Simulation summary

Co₂FeTi₃ [P4/mmm] / r2SCAN / mean atoms-in-molecules (AIM) charge on Ti 1.30 e / mean atoms-in-molecules (AIM) charge on Fe -1.30 e / mean atoms-in-molecules (AIM) charge on Co -1.30 e
beta-USi₂ [P6/mmm], (10-10) in-plane biaxial strain of +2% / r2SCAN / volume 18.8 Å3/atom; vs experimental value: unstrained USi2 (P6/mmm): volume = 20.08 Å³/atom (diffraction)
Pt₂Pd₆Ge [P-1] / r2SCAN / volume-normalized absorption cross section of a small nanosphere in water (400–700 nm) 16 μm²/μm³ / volume-normalized absorption cross section of a small nanosphere in water (700–1350 nm) 3.4 μm²/μm³
AcPbLiTe₃ [P2₁/m] / r2SCAN+rVV10 / zz component of the Li electric-field-gradient tensor in its principal axis system 0.029 ×10²¹ V/m² / Li-site field-gradient asymmetry parameter 0.65 / magnitude of the Li quadrupole coupling constant 0.028 MHz / frequency of the uppermost Li NQR line 0.015 MHz / zz component of the Pb electric-field-gradient tensor in its principal axis system -10.3 ×10²¹ V/m² / Pb-site field-gradient asymmetry parameter 0.30
Zr₃Hf₂P₂Te₄ [R-3m] / r2SCAN+rVV10 / Drude plasma frequency 2.05 eV / rms band velocity at the Fermi level 3.69 ×10⁵ m/s / resistivity–mean free path product (ρλ) 51.8 ×10⁻¹⁶ Ω m² / lowest free-carrier plasma energy 0.87 eV / ω_p,max 2.43 eV / best-axis ρλ 37.5 ×10⁻¹⁶ Ω m²
AgP₂F₁₂ [P-1] / rVV10 (remark: without LO-TO splitting) / highest Γ-point phonon frequency 850 cm⁻¹
FeMo₂W₈ [C2/m] / r2SCAN / calculated fundamental gap including spin–orbit effects 0.00 eV
AlMnSr₂O₅ [Ima2] / r2SCAN+U / calculated band gap of the nonpolar reference structure 1.27 eV
Co₃Si [P6₃/mmc], -2.4% [0001] uniaxial strain / PBEsol / D(E) averaged from about 0.2 eV below to about 0.2 eV above E_F 1.140 states/eV per atom / strain energy 8.612 meV/atom / stress along the uniaxial loading direction (positive for tension) -11.37 GPa
GaCrSe₃ [P2₁/m], antiferromagnetic order between adjacent (010) planes / HSE06 / calculated band gap 1.62 eV
La₆As₂Te₃Se [C2/m] / r2SCAN+rVV10 / Se 4p PDOS at E_F (states/eV/Se atom) 0.038
La23Mg4Rh7 [P63mc] / r2SCAN / electron count per formula unit in the interstitial region 0.07